[HSE06 hybrid DFT] AgTlMnTe2 in F222: magnetic moment = 0.00 μ_B/atom
[LDA (VWN)] CrMn2Pd in Fm-3m (remark: doubtful): magnetic moment = 1.19 μ_B/atom
[HSE06+D3] Bi2S3 in #166: magnetic moment = 0.00 μ_B/atom
[r2SCAN meta-GGA] Cr2Mn in #63: magnetic moment = 0.00 μ_B/atom
[SOGGA] TaRuCoGa in P-42m: magnetic moment = 0.20 μ_B/atom
[BEEF-vdW] GdAG (Gd3Al5O12): magnetic moment = 0.00 μ_B/atom
[v2-sregTM] TiCoRhSi in #67, 1 + 1 superlattice: magnetic moment = 0.06 μ_B/atom
[r²SCAN+rVV10] K3NpCl6 in #14: magnetic moment = 0.40 μ_B/atom
[r²SCAN+rVV10] MnGa2S4 in #164 (remark: not the ground state): magnetic moment = 0.71 μ_B/atom
[r2SCAN meta-GGA] FeAgSn4 in I4/mcm: magnetic moment = 0.00 μ_B/atom
[HSE06 hybrid DFT] Lu2O3 in #206: magnetic moment = 0.00 μ_B/atom
[r²SCAN+U] La2NiMnO6 in #11: magnetic moment = 0.00 μ_B/atom; vs measured: La2NiMnO6 (B-site ordered monoclinic double perovskite, P21/c): saturation moment per atom = 0.425 μB (ceramic, 10 K, SQUID-VSM magnetometry)